1. monoclinic CaH$_2$O$_2$ (space group C2/c): DFT (r2SCAN) modulus of rigidity (G) 30.3 GPa, modulus of elasticity in tension 77.1 GPa, Poisson's ratio σ 0.27, density 2.55 g/cc, inverse volume compressibility 55.2 GPa, universal anisotropic index 0.33 [experiment: CaH2O2 (P-3m1): shear modulus = 20.9 GPa (single crystal, Brillouin scattering), Poisson's ratio = 0.23 (single crystal, Brillouin scattering), bulk modulus = 32.2 GPa (single crystal, Brillouin scattering); CaH2O2 (P-3m1): Young's modulus = 38 GPa; CaH2O2 (hexagonal, P-3m1): density = 2240 kg/m³ (298 K)]
2. anti-La2O3-type Mg$_3$Sb$_2$, +1.5% uniaxial strain along [0001]: DFT (r2SCAN) mean transverse normal strain -0.251 %
3. tetragonal ScTbTe (space group P4/nmm): DFT (PBEsol) average volume per atom 24.2 Å^3/atom
4. NiPt3Si4 (space group P21/m): DFT (r2SCAN) SC gap 0.018 meV, λ$_L$ 52 nm, superconducting coherence length 5600 nm, phonon-enhanced Sommerfeld coefficient 6.4 mJ/(K² mol of formula units), D(E$_F$) including both spins 0.25 per eV per atom, plasma frequency 4.4 eV
5. rhombohedral AgCF$_3$O$_3$S (space group R$\bar{3}$): r²SCAN+rVV10 maximum phonon frequency 1267 1/cm, highest zone-center longitudinal optical phonon frequency 1267 1/cm, phonon band center 472 1/cm, Debye temperature from the mean phonon frequency 906 K, width of the widest forbidden frequency range between phonon bands 223 1/cm, zero-point energy (ZPE) 87.8 meV atom⁻¹
6. monoclinic Ag$_2$Cl$_8$LiU (space group P2/m): hybrid DFT (HSE06) calculated E$_g$^dir 1.81 eV
7. tetragonal AuLa$_2$Pd$_2$ (space group P4/mbm): DFT (r2SCAN) calculated band-gap energy (incl. SOC) 0.00 eV
8. tetragonal HfO$_6$TaY (space group P4$_2$nm): DFT (PBEsol) m$_e$* 1.56 m0